Calculated properties

Cu3 Hf1 Mg4 O12 in Im-3, No. 204
functional: PBEsol
site magnetic moment (max.): 0.22 μB
volume magnetization μ_0M: 0.18 T
spin polarization ratio at the Fermi energy (absolute value): 100 %
energetic preference for ferromagnetism over the lowest-lying alternative ordering: 6 meV per magnetic atom

Bi3 Mn4 Sb1 in P63/mmc, No. 194
functional: r²SCAN
site magnetic moment (max.): 4.09 μB
volume magnetization μ_0M: 0.96 T
spin polarization ratio at the Fermi energy (absolute value): 16 %
energetic preference for ferromagnetism over the lowest-lying alternative ordering: 167 meV per magnetic atom

F5 Mn2 in Imma, No. 74
functional: r²SCAN+U
site magnetic moment (max.): 4.08 μB
volume magnetization μ_0M: 0.00 T
energetic preference for ferromagnetism over the lowest-lying alternative ordering: -6 meV per magnetic atom

Ba1 Ni2 O2 in I41/amd, No. 141
functional: r²SCAN
site magnetic moment (max.): 0.88 μB
volume magnetization μ_0M: 0.29 T
spin polarization ratio at the Fermi energy (absolute value): 100 %

Ba1 Co1 Mn1 Si2 in P4/nmm, No. 129
functional: r²SCAN
site magnetic moment (max.): 3.38 μB
volume magnetization μ_0M: 0.00 T
spin polarization ratio at the Fermi energy (absolute value): 0.0 %
energetic preference for ferromagnetism over the lowest-lying alternative ordering: -23.9 meV per magnetic atom

RbFe(SeO4)2 in P-3
functional: r²SCAN+U
site magnetic moment (max.): 4.05 μB
volume magnetization μ_0M: 0.00 T
energetic preference for ferromagnetism over the lowest-lying alternative ordering: -1 meV per magnetic atom

Na1 O2 Ti1 in I41/amd, No. 141
functional: r²SCAN
site magnetic moment (max.): 0.66 μB
volume magnetization μ_0M: 0.00 T

Co3 Pt1 in I4/mmm, No. 139
functional: r²SCAN
site magnetic moment (max.): 2.11 μB
volume magnetization μ_0M: 1.49 T
spin polarization ratio at the Fermi energy (absolute value): 71 %
energetic preference for ferromagnetism over the lowest-lying alternative ordering: 141 meV per magnetic atom
experimental value: Co3 Pt1 (phase not stated): saturation magnetisation = 1.382 T

Np3Rh3Ga8 in Imm2
functional: r²SCAN
site magnetic moment (max.): 3.68 μB
volume magnetization μ_0M: 0.00 T
spin polarization ratio at the Fermi energy (absolute value): 0.0 %

Bi1 La2 in I4/mmm, No. 139
functional: r²SCAN
site magnetic moment (max.): 0.28 μB
volume magnetization μ_0M: 0.11 T
spin polarization ratio at the Fermi energy (absolute value): 14 %
energetic preference for ferromagnetism over the lowest-lying alternative ordering: 6 meV per magnetic atom

ScVO3 in Pnma
functional: r²SCAN+rVV10
remark: the magnetic order is undecided
site magnetic moment (max.): 1.48 μB
volume magnetization μ_0M: 0.46 T
energetic preference for ferromagnetism over the lowest-lying alternative ordering: 0.0 meV per magnetic atom

CrVO4-type ferric phosphate
functional: r²SCAN+U
site magnetic moment (max.): 3.99 μB
volume magnetization μ_0M: 0.00 T
energetic preference for ferromagnetism over the lowest-lying alternative ordering: -23 meV per magnetic atom
experimental value: FePO4 (Pnma): ordered moment = 4.15 μB (for Fe, at 2 K, by neutron diffraction, on a powder)

CoF2 in Fm-3m
functional: r²SCAN+rVV10
site magnetic moment (max.): 2.66 μB
volume magnetization μ_0M: 0.00 T
energetic preference for ferromagnetism over the lowest-lying alternative ordering: -16 meV per magnetic atom
experimental value: CoF2 (P42/mnm): ordered moment = 2.57 μB (for Co, at a low temperature)

C1 Co1 Mn2 Zn1 in P4/mmm, No. 123
functional: r²SCAN
site magnetic moment (max.): 3.05 μB
volume magnetization μ_0M: 1.55 T
spin polarization ratio at the Fermi energy (absolute value): 41 %
energetic preference for ferromagnetism over the lowest-lying alternative ordering: 31 meV per magnetic atom

Mo3 S4 in P-1, No. 2
functional: r²SCAN
site magnetic moment (max.): 0.84 μB
volume magnetization μ_0M: 0.08 T
spin polarization ratio at the Fermi energy (absolute value): 9 %
energetic preference for ferromagnetism over the lowest-lying alternative ordering: 5.5 meV per magnetic atom

As1 Ce1 Mn1 O1 in P4/nmm, No. 129
functional: r²SCAN
site magnetic moment (max.): 3.86 μB
volume magnetization μ_0M: 0.00 T
experimental value: ordered moment = 3.32 μB (for Mn, at 2 K, by neutron diffraction, on a powder)